Simulation summary

compound	symmetry	functional	remark	result	observed
monoclinic CrCl2	P21/c, no. 14	HSE06 hybrid DFT	-	calculated direct band gap 3.63 eV	-
K3RuBr6	P21/c	r²SCAN+rVV10	-	calculated direct band gap 0.64 eV	-
triclinic Ca3CoRhO6	P-1, no. 2	r²SCAN+U	-	calculated direct band gap 0.37 eV	-
monoclinic CsBaP3	C2/m, no. 12	HSE06 hybrid DFT	-	calculated direct band gap 1.45 eV; calculated Eg (with SOC) 1.29 eV	-
triclinic Cs8MnGa7O16(OH)4	P1, no. 1	HSE06 hybrid DFT	-	calculated direct band gap 1.61 eV; calculated Eg (with SOC) 1.58 eV	-
monoclinic In2ZrSe3	P21/m, no. 11	HSEsol	-	calculated direct band gap 0.45 eV; theoretical density 5.78 g cm⁻³; signed distance to the hull of all other phases (positive above) 54 meV per atom	-
chalcopyrite MnGeAs2	-	vdW-DF3-opt2	-	calculated direct band gap 0.66 eV	-
trigonal BaGeTeO6	P312, no. 149	HSE06 hybrid DFT	-	calculated direct band gap 5.19 eV	-
tetragonal ZnGaAlTe4	I-4, no. 82	HSE06 hybrid DFT	-	calculated direct band gap 2.03 eV; calculated Eg (with SOC) 1.49 eV; calculated smallest direct gap including spin–orbit coupling (SOC) 1.73 eV	-
orthorhombic Ag3PTe4	Pmn21, no. 31	HSE06 hybrid DFT	-	calculated direct band gap 0.74 eV; theoretical density 5.85 g cm⁻³; signed distance to the hull of all other phases (positive above) 32 meV per atom	-
monoclinic C13H20O2	Cc, no. 9	HSE06 hybrid DFT	-	calculated direct band gap 5.75 eV; calculated Eg (with SOC) 5.75 eV	-
orthorhombic C3H7MnNO6	Pna21, no. 33	HSE06 hybrid DFT	-	calculated direct band gap 4.93 eV	-
BaLaAgS3	Pnma	HSE06 hybrid DFT	-	calculated direct band gap 2.39 eV; calculated Eg (with SOC) 2.39 eV	-
orthorhombic MnScInTe3	Cmcm, no. 63	HSE06 hybrid DFT	-	calculated direct band gap 1.35 eV; calculated Eg (with SOC) 1.17 eV	-
monoclinic Ag26W7O34	P2, no. 3	HSE06 hybrid DFT	-	calculated direct band gap 1.53 eV; theoretical density 7.26 g cm⁻³; signed distance to the hull of all other phases (positive above) 31 meV per atom	-
trigonal RbRhVCl6	P312, no. 149	HSE06 hybrid DFT	-	calculated direct band gap 2.01 eV	-
tetragonal Ag2InAlTe4	I-4, no. 82	HSE06 hybrid DFT	-	calculated direct band gap 1.48 eV	-
orthorhombic W5Mo2Te14	Ama2, no. 40	HSE06 hybrid DFT	-	calculated direct band gap 1.48 eV; calculated Eg (with SOC) 1.14 eV	-
SrNdGaGeO6	P-1	HSE06 hybrid DFT	4f levels left out	calculated direct band gap 4.33 eV	-
tetragonal AgGaS2	-	HSE06 hybrid DFT	-	calculated direct band gap 2.23 eV	band gap = 2.68 eV (chalcopyrite)
monoclinic BaAgVS4	P21/m, no. 11	r²SCAN+rVV10	-	calculated direct band gap 1.47 eV	-
triclinic TlNpH2Cl8	P-1, no. 2	r²SCAN+rVV10	-	calculated direct band gap 1.12 eV	-
monoclinic GdAg3Cl6	C2, no. 5	HSE06 hybrid DFT	-	calculated direct band gap 3.89 eV	-
defect chalcopyrite HgIn2Se4	-	HSE06 hybrid DFT	-	calculated direct band gap 1.45 eV; calculated Eg (with SOC) 1.31 eV; calculated smallest direct gap including spin–orbit coupling (SOC) 1.31 eV	band gap = 1.58 eV (experimental column of Table 2)
trigonal PoSe2	P-3m1, no. 164	HSE06+D3	-	calculated direct band gap 0.60 eV; theoretical density 7.47 g cm⁻³	-
orthorhombic SrInI3	Cmcm, no. 63	r²SCAN+rVV10	-	calculated direct band gap 3.29 eV; calculated Eg (with SOC) 2.98 eV	-
monoclinic Sr6AsP2N	P21/c, no. 14	HSE06 hybrid DFT	-	calculated direct band gap 1.46 eV; calculated Eg (with SOC) 1.41 eV	-
Cs2MnGaH6	P-3m1	r2SCAN meta-GGA	-	calculated direct band gap 1.73 eV	-
monoclinic Li4RhIrO6	C2, no. 5	HSE06 hybrid DFT	-	calculated direct band gap 1.23 eV	-
trigonal BiAlTeO6	P312, no. 149	HSE06 hybrid DFT	-	calculated direct band gap 4.01 eV; calculated Eg (with SOC) 3.19 eV; calculated smallest direct gap including spin–orbit coupling (SOC) 3.23 eV	-
monoclinic Ba2VCl6	P21/c, no. 14	HSE06 hybrid DFT	-	calculated direct band gap 4.38 eV	-
orthorhombic Rb2NaPbCl5	Cmc21, no. 36	r²SCAN+rVV10	-	calculated direct band gap 3.95 eV; calculated Eg (with SOC) 3.28 eV	-